First-principles data

## Sr2ZnSbN(10-1) surface in #11, top layer Sb, then Sr
r²SCAN+rVV10 results
γ_surf: 0.8 J/m2

## Ag2SnTeS2 in #36, valence-band holes
r²SCAN+SOC results
remark: The undoped crystal's own electrons and holes change the coefficient by 10 μV/K or more up to 10¹⁸ per cm³ at 600 K and up to 10¹⁹ at 900 K, and the second set's often at heavier doping and lower temperature too. Those values, of which some even have their sign reversed, hang on the gap, and on giving electrons and holes the same relaxation time. r2SCAN usually makes a gap too narrow. HSE06 gives these bands a gap of 1.06 eV
(S²σ/τ)_max at T = 300 K: 11 ×10¹⁰ W/(m K² s)
(S²σ/τ)_max at T = 600 K: 28 ×10¹⁰ W/(m K² s)
(S²σ/τ)_max at T = 900 K: 42 ×10¹⁰ W/(m K² s)

## Y3Mg3Ir2Ag in #189
r²SCAN results
unscreened free-carrier plasma energy ħω_p: 3.26 eV
unscreened plasma energy (minimum over polarisation directions): 2.70 eV
first (lowest) plasmon energy: 12.69 eV
−ε_1/ε_2 at 633 nm: 0.25
absorptance averaged over the solar spectrum in the opaque limit: 37 %
visible light transmission (VLT) through a 10 nm film: 23 %

## Ca2NiPt3Sb4 in P-4m2
r²SCAN results
Drude plasma energy ħΩ_p: 3.95 eV
RMS Fermi velocity: 5.37 ×10⁵ m/s
ρ·λ: 18.5 ×10⁻¹⁶ Ω m²
smallest principal plasma frequency: 3.49 eV
largest principal plasma frequency: 4.16 eV
ρ_0λ along the best axis: 16.2 ×10⁻¹⁶ Ω m²

## TiMnSb in #129
r²SCAN results
bulk modulus B: 87 GPa

## MgIn2TiO6 in #146
GGA-PBEsol results
Debye temperature from elastic constants: 516.1 K

## B5AsN4 in #4
r²SCAN+rVV10 results
theoretical density: 3.16 g/cm^3
energy relative to the most stable decomposition products: 186 meV atom⁻¹
cohesive energy: 6.34 eV per atom

## BaInF5 in #14
r²SCAN results
mean net atomic charge of Ba from Bader analysis: 1.76 e
mean net atomic charge of In from Bader analysis: 2.19 e
mean net atomic charge of F from Bader analysis: -0.79 e

## Cr2S3 in R-3c
v2-sregTM results
calculated lowest direct bandgap: 0.364 eV
lab value: Cr2S3 (R-3): band gap = 0.98 eV (powder, UV-Vis absorption)

## Na2P2S6 in #11, mobile electrons
HSE06+SOC results
Seebeck coefficient (1e+18 cm⁻³ doping, 600 K): -722 μV K⁻¹
Seebeck coefficient (1e+19 cm⁻³ doping, 600 K): -523 μV K⁻¹
Seebeck coefficient (1e+20 cm⁻³ doping, 600 K): -325 μV K⁻¹
Seebeck coefficient (1e+21 cm⁻³ doping, 600 K): -130 μV K⁻¹

## Nb4O5 (201)/Th3N4 (0001)
r²SCAN+rVV10 results
remark: this method failed a lab check: work of separation
separation work: 1.78 J/m2

## Cs7O in #187
r²SCAN results
bulk modulus B: 2 GPa

## orthorhombic CaTiO3
HSE06 results
frequency of the highest optical mode at Γ calculated with the HSE06 hybrid functional, neglecting LO–TO splitting: 834 1/cm

## Ag2Zn3Al2 in #12
r²SCAN results
Zn–Zn nearest-neighbor distance: 2.65 Å
d_NN(Ag–Al): 2.67 Å

## Zr2Mn2Zn6CuHg in #160, 2 + 2 superlattice
GGA-PBEsol results
density of states within about 0.4 eV of the Fermi energy: 0.548 states/eV per atom
spin polarisation near the Fermi level: -77.33 %
highest spin moment of any atom: 2.738 μ_B

## amorphous 44.5In2O3–23.5Ga2O3–20.2SnO2–11.8HfO2 (mol%)
r²SCAN+rVV10 results
remark: a learned potential made the glass
mass per unit volume: 6.66 g/cm^3

## Pb2HfZrO6(010) surface in #8
r²SCAN results
γ_surf: 0.9 J/m2

## AcSc(PO4)2 in #164
r²SCAN results
ab-plane effective electron mass: 0.95 mₑ
electron effective mass along the c axis: 2.4 mₑ

## In2Te3 in C2/m
HSE06+D3 results
calculated lowest direct bandgap: 1.495 eV
lab value: In2Te3 (F-43m): smallest direct gap = 1.14 eV (298 K)

## ScB4N5 in #44
PET-MAD-S 1.6 (machine-learned potential) results
remark: without LO-TO splitting
highest-frequency Γ mode without LO–TO splitting: 1160 1/cm

## FeNi2Te4 in #12
rMS-RPBEl results
density of states within about 0.2 eV of the Fermi energy: 0.708 states/eV per atom
spin polarisation near the Fermi level: -14.31 %
highest spin moment of any atom: 0.901 μ_B

## Hf2S3Te in #6, 2D slab, 1 layer
HSE06+D3 results
cleaving energy: 0.2 J/m2

## In2Ga4As3Sb3 in #157, Si(As) center, 1 in 9
HSE06 results
calculated largest gap near E_F: 0.369 eV
calculated occupied-unoccupied gap: 0.000 eV

## Y3MgAg2 in #123
r²SCAN results
real part of the relative permittivity at 633 nm: -3.4
imaginary part of the dielectric constant at a wavelength of 633 nm: 12